Simulation summary

| Formula | System | Method | Poisson's ratio νH in the Hill approximation | vL (polycrystal) [km/s] | Shear sound speed (polycrystalline) [km/s] | Debye temperature from elastic constants [K] | measured |
|---|---|---|---|---|---|---|---|
| B1 magnesium monoxide | -1.2% biaxial strain parallel to (111) | DFT-PBEsol | 0.192 | 9.762 | 6.026 | 945.0 | unstrained MgO (Fm-3m): longitudinal speed of sound = 9.661 km/s, transverse speed of sound = 5.963 km/s (polycrystal, 308 K, ultrasonic interferometry); unstrained MgO (cubic, Fm-3m): Poisson's ratio = 0.175 (polycrystal, 293 K), Debye temperature = 950 K (single crystal) |
| B1 zinc monoxide | - | DFT-PBE | 0.342 | 6.067 | 2.973 | 458.3 | ZnO (P63mc): transverse speed of sound = 2835 m/s (ceramic, microwave sintered, extrapolated to zero porosity, ultrasonic velocity), Debye temperature = 414 K (calorimetric, T→0 limit from published cryogenic heat capacities); ZnO (hexagonal, point group 6mm, P63mc): longitudinal speed of sound = 6400 m/s (single crystal, extensional mode); ZnO (zincite, P63mc): Poisson's ratio = 0.357 (polycrystal, 298 K, 99% dense, ultrasonic interferometry) |
| B1 indium monophosphide | - | DFT-PBEsol | 0.302 | 4.798 | 2.555 | 311.4 | InP (F-43m): Poisson's ratio = 0.36, longitudinal speed of sound = 5.13 km/s, Debye temperature = 420 K; InP (zincblende, F-43m): transverse speed of sound = 3.103 km/s (300 K, one of two shear modes) |